Computed values

KSrHg2 (P4/mmm) by linear response in PBEsol -> electron-phonon coupling parameter λel-ph 0.81
A15 Nb3Pb (Pm-3n) by linear response in PBEsol -> electron-phonon coupling parameter λel-ph 2.52
HfMoRe (Imma) by linear response in PBEsol -> electron-phonon coupling parameter λel-ph 0.68
Laves phase KBi2 by linear response in PBEsol -> electron-phonon coupling parameter λel-ph 0.85; vs experiment: electron–phonon coupling constant = 0.774 (by McMillan's formula, inverted McMillan formula from Tc and the Debye temperature)
NaCu2S2 (P-3m1) by linear response in PBEsol -> electron-phonon coupling parameter λel-ph 0.27
Th2ZnSi3 (P-6m2) by linear response in PBEsol -> electron-phonon coupling parameter λel-ph 0.36
La5Mg (Cmmm) by linear response in PBEsol -> electron-phonon coupling parameter λel-ph 1.47
CaAc3P2Te2 (R-3m) by linear response in PBEsol -> electron-phonon coupling parameter λel-ph 0.14
Zr3Zn (I4/mmm) by linear response in r2SCAN -> electron-phonon coupling parameter λel-ph 0.40
Li4TiAl2 (I4/mmm) by linear response in PBEsol -> electron-phonon coupling parameter λel-ph 0.33
AcMg2 (P6_3/mmc) by linear response in PBEsol -> electron-phonon coupling parameter λel-ph 0.90
LiCu2Si (Fm-3m) by linear response in PBEsol -> electron-phonon coupling parameter λel-ph 0.27